Laboratory data

## SiO2 (I4/mcm, 96 atoms per cell, diffraction)
Measured results
unit cell volume: 1960 Å³

## Ti (β, bcc, Im-3m, 2 atoms per cell, high-temperature phase, above 880 °C)
Measured results
unit cell volume: 36 Å³

## Pb(Fe3(SO4)2(OH)6)2 (plumbojarosite, R-3m, hexagonal axes, Z = 3)
Measured results
unit cell volume: 1560 Å³

## CeMoBrO4 (Pc, 28 atoms per cell, 296 K, diffraction)
Measured results
unit cell volume: 457 Å³

## MgH2 (α, rutile, P42/mnm, Z = 2)
Measured results
unit cell volume: 61 Å³

## Ba3P3I2 (Pnma, Z = 4, diffraction)
Measured results
unit cell volume: 1140 Å³

## CuSe3I (R-3m, hexagonal axes, Z = 18, 293 K, diffraction)
Measured results
unit cell volume: 2420 Å³

## AgC5N2H8Br2 (P21/c, Z = 4, 291 K, diffraction)
Measured results
unit cell volume: 912 Å³

## Si2Ag6O7 (P21, 60 atoms per cell, diffraction)
Measured results
unit cell volume: 824 Å³

## Li2NiS2O8 (Pbca, 104 atoms per cell, 293 K, diffraction)
Measured results
unit cell volume: 1110 Å³

## RbUClO3 (P21/m, 12 atoms per cell, 296 K, diffraction)
Measured results
unit cell volume: 251 Å³

## C6H5ON2Cl (P21/c, Z = 4, 293 K, diffraction)
Measured results
unit cell volume: 676 Å³

## NaF (halite type, Fm-3m, 8 atoms per cell)
Measured results
unit cell volume: 98 Å³

## Si2Ge3P6O25 (P-31c, Z = 2, diffraction)
Measured results
unit cell volume: 914 Å³

## Gd2Ni7 (Gd2Co7 type, R-3m, hexagonal axes, Z = 6, powder)
Measured results
unit cell volume: 774 Å³

## K4ZnAs2 (R-3m, hexagonal axes, 21 atoms per cell, 293 K, diffraction structure refinement)
Measured results
unit cell volume: 770 Å³